ordered Hg₀.₅Zn₀.₅O (No. 156) was studied in PBE0+D3(BJ), where its calculated smallest direct gap equals 1.022 eV.

Within LDA, Al₂InN₃ (No. 164) (on the lattice of Sc2InN3) is found to have a calculated smallest direct gap of 1.288 eV.

ordered Sc₀.₅Al₀.₅N (No. 129) (+0.8% biaxial strain in the (001) plane) was studied in PBEsol, where its calculated smallest direct gap equals 0.155 eV.

Within PBEsol, ordered Hg₀.₅Zn₀.₅S (No. 156) is found to have a calculated smallest direct gap of 0.386 eV.

A nanosheet of Sb₂Se₂Te (two layers, parallel, Se over Se) was studied in HSE06, where its calculated smallest direct gap equals 0.605 eV.

In the lab, Ca2Si (Pnma) shows a band gap of 0.9 eV (298 K, from conductivity slope or optical absorption edge, not stated which). Within GW (G0W0@PBE), dicalcium silicide (No. 225) is found to have a calculated smallest direct gap of 1.133 eV.

Experimentally, BP (F-43m) has a smallest direct gap of 4.25 eV (film, photo- and electroreflectance). Within HSE06, wurtzite boron monophosphide (-1% biaxial strain in the (0001) plane) is found to have a calculated smallest direct gap of 3.734 eV.

BrKO₃ (No. 160) was studied in HSE06, where its calculated smallest direct gap equals 5.062 eV.

Within HSE06@PBE, a nanosheet of SSeZr is found to have a calculated smallest direct gap of 2.353 eV.

Li2FeO3 (Cmc21) (+1% biaxial strain in the (100) plane) was studied in PBEsol, where its calculated smallest direct gap equals 0.324 eV.

AsBeLi (No. 129) was studied in PBE0@PBE, where its calculated smallest direct gap equals 2.608 eV.

Within r2SCAN, a sheet of GeSb2STe3 is found to have a calculated smallest direct gap of 0.623 eV.

Within LDA, a nanosheet of indium(II) sulfide (two layers, turned 180°, S over a hollow) is found to have a calculated smallest direct gap of 1.226 eV.

ordered In₀.₂₅Ga₀.₂₅Al₀.₅P (No. 111) (-3.6% uniaxial strain along [001]) was studied in PBE, where its calculated smallest direct gap equals 1.659 eV.

C₂SiTi (No. 186) was studied in HSE06, where its calculated smallest direct gap equals 1.885 eV.

Within LDA (VWN), cubic caesium silver bismuth chloride (at 2 GPa) is found to have a calculated smallest direct gap of 2.609 eV.

In the lab, BN (hexagonal (h-BN), P63/mmc) shows a smallest direct gap of 6.45 eV (film, doped, 300 K, photocurrent excitation spectroscopy). w-boron nitride (No. 186) (-0.8% biaxial strain in the (11-20) plane) was studied in HSE06@PBE, where its calculated smallest direct gap equals 10.02 eV.

F₅IPb₃ (No. 36) was studied in PBEsol, where its calculated smallest direct gap equals 3.582 eV.

Within HSE06@PBE, GePtZr (No. 216) (-2% uniaxial strain along [110]) is found to have a calculated smallest direct gap of 2.215 eV.

As measured, CdGa2S4 (I-4) has a smallest direct gap of 3.44 eV (direct, optical absorption). Within LDA, cadmium thiogallate (CdGa₂S₄) is found to have a calculated smallest direct gap of 2.095 eV.

Experiment gives unstrained SiC (3C, F-43m) a smallest direct gap of 6.0 eV (298 K). Within HSE06@PBE, 2H-SiC (P63mc) (-1.5% biaxial strain in the (10-10) plane) is found to have a calculated smallest direct gap of 5.002 eV.

Within PBEsol, magnesium aluminum oxide spinel (No. 227) (at 4.5 GPa) is found to have a calculated smallest direct gap of 5.444 eV.

In the lab, AgInS2 (I-42d) shows a band gap of 1.9 eV (chalcopyrite, direct, at unspecified low temperature, electroreflectance). Within HSE06@PBE, chalcopyrite AgInS2 (I-42d) is found to have a calculated smallest direct gap of 1.372 eV.

Within HSEsol, ordered Mg₀.₆Zn₀.₄S (No. 139) is found to have a calculated smallest direct gap of 2.355 eV.